ScHfCu2 (Fm-3m), (331) surface by r2SCAN meta-GGA → surface energy σ 1.7 J/m^2
monoclinic Al3Zn2Sb3Se2 (No. 5) by a calculation of effective masses (r2SCAN on HSE06's structure, without spin-orbit coupling) → smallest principal effective mass of holes 0.32 m₀, highest hole effective mass in any crystal direction 5.75 m₀, energy separation between the highest and second-highest valence bands at the VBM k-point 0.17 eV, minimum CB to CB+1 separation ΔE_min around the CBM 1.69 eV, minimum energy spacing between the highest and second-highest valence bands near the band edge 0.11 eV, average effective mass of the heavier carrier (r2SCAN) 0.64 m₀
tetragonal CoW2P2 (No. 115) by r2SCAN meta-GGA → formation enthalpy -0.3 eV per atom
Y2BiPa3O12 (Cmmm) by r2SCAN meta-GGA → cell volume per atom 13 Å^3/atom
trigonal MgBaAsH (No. 156) by derived from G0W0 with the Wannier-Mott model (from r2SCAN) → calculated absolute deviation of the optical gap from 3.1 eV 0.24 eV
orthorhombic CdCu2O2 (No. 21) by HSE06 hybrid DFT → magnetic moment per atom 0.0 Bohr magnetons per atom
monoclinic AcLa3N2Te3 (No. 8) by r2SCANh → calculated lowest direct bandgap 2.08 eV, density ρ 6.50 g/cm3, formation energy ΔEcp relative to the most competing phases 18 meV atom⁻¹
orthorhombic ZnLi4O3 (No. 31) by HSE06 hybrid DFT → calculated energy gap 4.3 eV
cubic AgZnSb (No. 216) by revTPSS → D(E) averaged from about 0.2 eV below to about 0.2 eV above EF 0.297 states/eV per atom, mean carrier speed at the Fermi energy 10.01 10⁵ m/s
B2 RuSc (No. 221) by DFT (PBEsol) → cell volume per atom 16 Å^3/atom; vs expt.: volume 16.43 Å³/atom (diffraction)
rhombohedral Fe2Tc4GeSi (No. 166) by DFT (PBE) → cell volume per atom 13 Å^3/atom
trigonal AlInN2 (No. 156), biaxially strained by +1.6% in the (0001) plane by GW (G0W0@PBE) → calculated energy gap 1.9 eV; vs expt.: Al0.5In0.5N (alloy, wurtzite, P63mc): optical gap 2.56 eV (film, sputtered on sapphire, degenerate n-type 10^20-10^21 cm-3, Burstein-Moss shifted)
trigonal GaBaGeH (No. 156), with the lattice vectors of SrGaGeH by rSCAN → calculated energy gap 0.7 eV
tetragonal La2H5 (No. 141) by r2SCAN+rVV10 → largest principal value of the plasma frequency tensor 3.19 eV, difference between the maximum and minimum plasma frequencies 1.31 eV
cubic InAuPdGd (No. 216) by r2SCAN meta-GGA → G 13 GPa, E 38 GPa
orthorhombic TiAgO2F (No. 46) by optB86b-vdW → calculated energy gap 1.6 eV
Nb2MoCN2 (P3m1) by DFT (PBEsol) → single-crystal elastic constant C33 805.2 GPa, single-crystal elastic constant C44 236.2 GPa, direction-averaged ωp 2.370 eV, bare in-plane plasma frequency ωp,ab 2.675 eV, c-axis unscreened plasma energy 1.594 eV, bulk resistivity × MFP, directional mean 28.23 10⁻¹⁶ Ω m²
BiSeI (Cmc21) by r2SCAN+rVV10 → static k value 26
BeZnS2 (P3m1), +3% uniaxial strain along [0001], other dimensions held by LDA (VWN) → electron effective mass m* 0.23 m₀
hexagonal Pb3NiGd5 (No. 193) by r2SCAN meta-GGA → density ρ 9.75 g/cm3, formation energy ΔEcp relative to the most competing phases 25 meV atom⁻¹, E_coh 4.31 eV per atom, electronic density of states at the Fermi level N(EF) 0.44 per eV per atom
tetragonal Ga5CuTi2 (No. 123), (112) surface by RPBE → RPBE energy barrier for dissociative chemisorption of H2(g) 0.22 eV, ΔE‡(H2* dissociation, RPBE) 0.49 eV, RPBE transition-state energy for H2 dissociation 0.22 eV, adsorption energy of intact H2 (RPBE) -0.27 eV, dissociative chemisorption energy of H2 with fragments on neighbouring sites at the RPBE level -0.47 eV
hexagonal BeNaSb (No. 194) by derived from diffusion Monte Carlo on cohesion (with LDA's fixed nodes, against r2SCAN) → decrease in cohesive energy E_coh with diffusion Monte Carlo (DMC) 0.16 eV per atom
W2Mo2S5Se3 (Cm) by GW (G0W0@PBE) → calculated energy gap 1.2 eV
orthorhombic GeAsSe (No. 52) by r2SCAN meta-GGA → calculated lowest direct bandgap 1.98 eV